Calculated properties

Q: What does r²SCAN give for rock-salt zirconium nitride?
A: The mean atomic volume is 12.1 Å³/atom.
As measured, ZrN (Fm-3m) has a volume of 11.99 Å³/atom (diffraction).

Task: estimate the r²SCAN result for t-lanthanum vanadate (remark: doubtful: it includes the strain energy of another functional's geometry).
Answer: ΔEf -3.30 eV per atom

Q: What does r²SCAN+rVV10 give for tetragonal FePbAs (#129)?
A: The mass per unit volume is 8.81 g/cc, the cohesive energy (E_coh) is 3.64 eV per atom and the DOS(EF) is 0.216 per eV per atom.

Task: estimate the r²SCAN result for Ta3Mn8Al5 (P4/mmm).
Answer: ΔEf -0.24 eV per atom

Q: What does r²SCAN, for the best-conducting or the mean polarisation give for trigonal BiSb2Te (#164) (remark: above a zero of ε1 at 0.46 eV that is too damped to count)?
A: The lowest plasmon excitation energy (polarization-averaged or polarized along the best-conducting direction) is 16.55 eV.

Task: estimate the r²SCAN, of the electrons alone, at long wavelengths result for orthorhombic sodium tetraiodoindate (NaInI4) (#31).
Answer: birefringence 0.062 and refr. index 1.920

Task: estimate the r²SCAN+D3(BJ) result for an ultrathin sheet of monoclinic ZrSnS4 (#10) (layer count 1).
Answer: cleavage energy Ecl 0.30 J/m2

Task: estimate the isotropic Eliashberg theory in PBEsol result for LiIn2 (F-43m).
Answer: Tc (isotropic Migdal–Eliashberg) 1.0 K

Task: estimate the RPBE result for the (001) surface of Ti6FeSb (P42/mnm).
Answer: ΔE_H (RPBE) -0.96 eV

Q: What does PBEsol with the coupling to phonons give for tetragonal YIrP (#109)?
A: The Sommerfeld coefficient is 6.06 mJ/(mol K²).

Q: What does r²SCAN give for rhombohedral LiYSe (#166)?
A: The minimum plasma frequency over polarization directions is 0.83 eV, the solar absorptivity of a planar surface is 70 % and the light transmittance τv of a layer of thickness 200 nm under daylight illumination is 0.0 %.

Q: What does PBE+D3(BJ) give for 2H-silicon carbide (#186)?
A: The mean atomic volume is 10.3 Å³/atom.
Experiment gives it a volume of 10.34 Å³/atom (diffraction).

Task: estimate the PBEsol result for rhombohedral SnN3 (#166).
Answer: lowest optical-branch frequency at the BZ center (negative for an imaginary mode) 110.1 cm⁻¹

Task: estimate the PBEsol result for tetragonal LiBGeO4 (#82) (+1.6% isotropic strain within the (001) plane).
Answer: theoretical bandgap energy 4.59 eV

Task: estimate the rev-vdW-DF2 result for defect chalcopyrite zinc indium selenide.
Answer: mean atomic volume 27.6 Å³/atom
Experimentally, it has a volume of 26.60 Å³/atom (diffraction).

Task: estimate the LDA result for hexagonal Mg3TiB8 (#191) (remark: doubtful: it includes the strain energy of another functional's geometry).
Answer: ΔEf -0.26 eV per atom

Q: What does r²SCAN give for monoclinic AuTaO4 (#15)?
A: The shear modulus of elasticity is 45 GPa and the Young's modulus is 111 GPa.

Task: estimate the HSE06 result for enargite-type copper thiophosphate.
Answer: theoretical smallest valence-to-conduction band separation at the same k-point 2.52 eV, mass per unit volume 4.13 g/cc and decomposition energy (negative if stable) -92 meV/atom

Task: estimate the r²SCAN+rVV10 result for monoclinic ordered Mg2.5Zn0.5As2 (#6).
Answer: net spin moment 0.00 μB per atom

Task: estimate the r²SCAN result for monoclinic Ba5Nb2O9(O2) (#5).
Answer: net spin moment 0.00 μB per atom

Q: What does r²SCAN+rVV10 give for cubic Sc3PbB (#221)?
A: The net spin moment is 0.00 μB per atom.

Q: What does r²SCAN give for AgTe (P21/c)?
A: The ΔEf is -0.03 eV per atom.

Q: What does derived from a sum over the Fermi surface (r²SCAN on LDA's structure, without spin-orbit coupling) give for tetragonal Ta3Te2 (#139)?
A: The in-plane averaged ωp is 5.27 eV.

Q: What does r²SCAN+U give for tetragonal Bi2MnO6 (#136)?
A: The ΔEf is -1.30 eV per atom.

Task: estimate the PBE result for trigonal NbMoCN (#156).
Answer: mean atomic volume 10.7 Å³/atom

Task: estimate the r²SCAN result for Yb2O2S (P-3m1).
Answer: mass per unit volume 8.75 g/cc, decomposition energy (negative if stable) -67 meV/atom and cohesive energy (E_coh) 5.61 eV per atom
As measured, Yb2O2S (P-3m1) has a density of 8.69 g/cm³ (X-ray).

Q: What does r²SCAN give for orthorhombic YNi4CuP3 (#63)?
A: The mass per unit volume is 6.76 g/cc, the decomposition energy (negative if stable) is 47 meV/atom, the cohesive energy (E_coh) is 4.82 eV per atom and the DOS(EF) is 0.43 per eV per atom.

Q: What does PBEsol give for tetragonal SrZn2Ge2 (#139) (external pressure of 1 GPa)?
A: The electronic DOS in a window of about ±0.2 eV centered on the Fermi energy is 0.234 states/eV per atom.

Q: What does PET-MAD-S 1.6 (machine-learned potential) give for alpha-titanium (-0.8% isotropic strain within the (0001) plane)?
A: The mean atomic volume is 17.3 Å³/atom.
In experiments on unstrained Ti (P63/mmc), the volume is 17.66 Å³/atom (diffraction).

Task: estimate the PBE+D3(BJ) result for a sheet of InGaS2 (two layers, turned 180°, S over S).
Answer: length of lattice vector a 3.722 Å, nearest-neighbor distance averaged over all atoms 2.446 Å, separation of the outermost nuclei along the surface normal 13.54 Å and center-to-center interlayer distance 8.586 Å

Q: What does r²SCAN give for NbMo3 (P4/mmm)?
A: The mean atomic volume is 16.1 Å³/atom.

Q: What does r²SCAN+rVV10, for the best-conducting or the mean polarisation give for orthorhombic Na6SeI (#38)?
A: The lowest plasmon excitation energy (polarization-averaged or polarized along the best-conducting direction) is 2.33 eV.